Co8Ga (No. 139)
functional: PET-OMat-S (machine-learned potential)
volume: 11 Å³/atom

YGa3 (Pm-3m)
functional: LDA
volume: 18 Å³/atom

Fe5Ge (No. 123)
functional: MS1
volume: 12 Å³/atom

K2PbCd2Te4 (No. 12)
functional: HSE06
volume: 36 Å³/atom

Zr3NbO (No. 221)
functional: r²SCAN
volume: 18 Å³/atom

Fe8Si (No. 139), spin-unpolarized
functional: GGA-PBEsol
volume: 10 Å³/atom

KAuCl3 (No. 14)
functional: r²SCAN+rVV10
volume: 27 Å³/atom

Ca6RhPd (No. 12)
functional: r²SCAN+rVV10
volume: 34 Å³/atom

Cs2O (No. 224)
functional: r²SCAN+rVV10
volume: 43 Å³/atom
experiment: Cs2O (R-3m): volume = 33.10 Å³/atom (diffraction)

SrNiSi3 (No. 42)
functional: SG4
volume: 17 Å³/atom

ordered Na0.5Li0.5BeAs (No. 164)
functional: GGA-PBEsol
volume: 17 Å³/atom

MoPt (No. 51)
functional: OFR2
volume: 15 Å³/atom

Ca2Zr3O8 (No. 12)
functional: r²SCAN
volume: 14 Å³/atom

CdHg5Te6 (No. 157)
functional: GGA-PBEsol
volume: 34 Å³/atom

Zr4CrCo3As4 (No. 6)
functional: GGA-PBEsol
volume: 15 Å³/atom

BaAs2Se4 (P21/c)
functional: r²SCAN+rVV10
volume: 28 Å³/atom